Simulation summary

According to r2SCAN, Gd3ZnAlS7 (space group P63) (at 300 K) has a phononic part of the thermal conductivity of 1.5 W/(m K), an isotopically pure lattice thermal conductivity of 1.5 W/(m K), a lattice contribution to the thermal conductivity with 100 nm grains of 1.1 W/(m K), a lattice thermal diffusivity of 0.84 mm²/s, a volumetric heat capacity at constant volume of 1.75 MJ/(m³ K) and an anharmonic phonon linewidth as a percentage of phonon frequency (weighted by heat capacity) of 2.0.
According to r2SCAN, pyrite-type MgTe2 (space group Pa-3) has a volume of 29.6 Å³ per atom. In experiments on it, the volume is 28.89 Å³/atom (diffraction).
At the r2SCAN level, Ba₂Ir₄Si₅ (space group #63) shows an average atomic basin volume of barium from Bader analysis of 23.5 Å3, an average atomic basin volume of iridium from Bader analysis of 23.5 Å3 and an average atomic basin volume of silicon from Bader analysis of 13.6 Å3.
At the PBEsol level, Ge at the Co position (GeCo) in Ta₂Co (space group #140) (substitution level 1/8) shows a substitution energy of -0.25 eV.
According to r2SCAN+rVV10, GaSe₂ (space group #1) (at a temperature of 300 K) has an a-axis lattice thermal conductivity of 6.2 W/(m K), a κL,b of 2.4 W/(m K) and a κ_lat (c axis) of 3.1 W/(m K).
At the r2SCAN shifted to the HSE06 gap level, La₂MgS₄ (space group #122) shows a refractive index perpendicular to the c axis at 589 nm of 2.68 and a refractive index n in the crystallographic c direction at λ = 589 nm of 2.72.
At the r2SCAN level, TaBe (space group #63) shows a net magnetic moment μ of 0.00 μB per atom.
At the r2SCAN+rVV10 level, UNI (space group #129) shows an average Bader charge of U of 2.17 e, an average Bader charge of N of -1.54 e and an average Bader charge of I of -0.63 e.
According to an independent-particle absorption spectrum (r2SCAN, shifted to HSE06's gap), HfI₂Br (space group #12) (gap: HSE06, wavelength: 589, thickness: 500) has a calculated energy of the absorption threshold above the fundamental gap of 0.26 eV, a refractive index at 589 nm of 2.17 and an optical birefringence at 589 nm of 0.145.
At the r2SCAN+rVV10 level, Li₆ZrSn (space group #38) shows a volume of 19.6 Å³ per atom.
According to r2SCAN+rVV10, RbDy2Cl7 (space group Pnma) (remark: 4f levels left out) has an E_hull of 0.0 meV atom⁻¹ and a crystal density of 4.01 g/cm3.
At the r2SCAN level, Sc₅MgAg₆ (space group #71) shows an unscreened Drude plasma energy of 4.19 eV, a lowest unscreened intraband plasma energy over electric-field directions of 3.82 eV, a ħω of the lowest plasmon of 10.84 eV, a plasmonic FOM (−Re ε/Im ε) at 633 nm of 0.34, a solar absorptance αs (opaque) of 39 % and a luminous transmittance of a 10 nm thick film of 47 %.